When ThLa2S5 [Pnma] is calculated with r²SCAN, the electron Frohlich coupling is 1.57, the electron polaron binding is 57 meV, the electron polaron mass is 1.0 m_e, the hole Frohlich coupling is 1.46, the hole polaron binding is 53 meV and the hole polaron mass is 0.84 m_e.
We ran B3LYP on 2H-SnS2 (remark: it relaxed far from the starting structure; from a calculation that gave no moduli) and found that its elastic constant C11 is 79.2 GPa, its elastic constant C12 is 21.3 GPa, its elastic constant C13 is 0.1 GPa, its elastic constant C33 is 0.7 GPa, its elastic constant C44 is 0.4 GPa and its elastic constant C66 is 29.0 GPa. Measurements on it find a C33 of 39 GPa (2H (also labelled 1T), trigonal berndtite, single crystal, 295 K, rho*v_L^2 from time-domain Brillouin scattering velocity).
We ran r²SCAN on RbPtS2O8 [P-1] (at 300 kelvin) and found that its lattice thermal conductivity is 1.5 W/(m K), its isotopically pure lattice thermal conductivity is 1.5 W/(m K), its lattice thermal conductivity in 100 nm grains is 1.3 W/(m K), its lattice thermal diffusivity is 0.77 mm²/s, its isochoric heat capacity is 1.88 MJ/(m³ K) and its heat capacity weighted anharmonic linewidth percent of frequency is 3.2.
When Sn12CaNa10 [I-43m] is calculated with r²SCAN, the electron density of states mass is 2.4 m_e, the effective density of conduction states at 300 K is 9.5e+19 per cm³, the distance to the next conduction band is 0.26 eV, the hole mass is 1.0 m_e, the hole density of states mass is 4.7 m_e and the effective density of valence states at 300 K is 2.6e+20 per cm³.
When wolframite-type VInO4 is calculated with r²SCAN, the electron Frohlich coupling is 3.39, the electron polaron binding is 232 meV, the electron polaron mass is 6.9 m_e, the hole Frohlich coupling is 2.50 and the hole polaron binding is 168 meV.
We ran r2SCAN+U+rVV10 shifted to the HSE06 gap on VAgNaBr6 [C2] and found that its refractive index at long wavelengths is 2.38, its electronic permittivity is 5.66, its refractive index at 589 nm is 2.27, its birefringence at long wavelengths is 0.533, its birefringence at 589 nm is 0.930 and its onset of direct absorption at 1 per μm is 1.08 eV.
When AcSI [R-3m] is calculated with r2SCAN+rVV10, the field gradient Vzz (Ac) is 8.91 ×10²¹ V/m², the field gradient's asymmetry (Ac) is 0.00, the field gradient Vzz (S) is -0.64 ×10²¹ V/m², the field gradient's asymmetry (S) is 0.00, the quadrupole coupling size (S) is 1.08 MHz and the highest NQR line (S) is 0.541 MHz.
We ran HSE06 on Zn2BaK2Se4 [C2/m] and found that its calculated least direct gap is 2.63 eV and its calculated band gap with spin-orbit coupling is 2.52 eV.
When Pu3CaRb2O12 [C2] is calculated with r²SCAN, the formation energy is -2.55 eV per atom.
When Pt9Zr2Sc [P4/mmm] is calculated with r²SCAN, the states at Fermi level with spin-orbit coupling is 0.30 per eV per atom and the cohesive energy with spin-orbit coupling is 6.22 eV/atom.
We ran r2SCAN+rVV10 on (H3O)Ga(H5O2)F5·2H2O [Pc] and found that its nearest neighbours (O–H) is 0.98 Å, its nearest neighbours (H–F) is 1.52 Å and its nearest neighbours (Ga–F) is 1.87 Å.
When Zn2Cd6Se5Te3 [P3m1] is calculated with Stillinger-Weber (force field), the volume is 28.5 Å³ per atom.